Measured properties

- SrPd3O4 (Pm-3n, 16 atoms per cell, diffraction): cell volume (experimental) 197.7 Å³
- Sr3GaN3 (hexagonal, P63/m, Z = 2, 235 K): cell volume (experimental) 269.5 Å³
- BiFeO3 (rhombohedral perovskite, R3c, hexagonal axes, 30 atoms per cell, 298 K): cell volume (experimental) 374.3 Å³
- YPdBi (F-43m, 12 atoms per cell, 300 K, powder X-ray diffraction): cell volume (experimental) 292.6 Å³
- YTaN2O (alloy, Pnma, Z = 4, powder X-ray diffraction): cell volume (experimental) 247 Å³
- Nb2NiO6 (Pbcn, 36 atoms per cell, diffraction): cell volume (experimental) 401.6 Å³
- Na3CaMg3AlF14 (R-3m, hexagonal axes, 66 atoms per cell, diffraction): cell volume (experimental) 781.4 Å³
- Nd3Co11B4 (P6/mmm, 18 atoms per cell, diffraction): cell volume (experimental) 222.6 Å³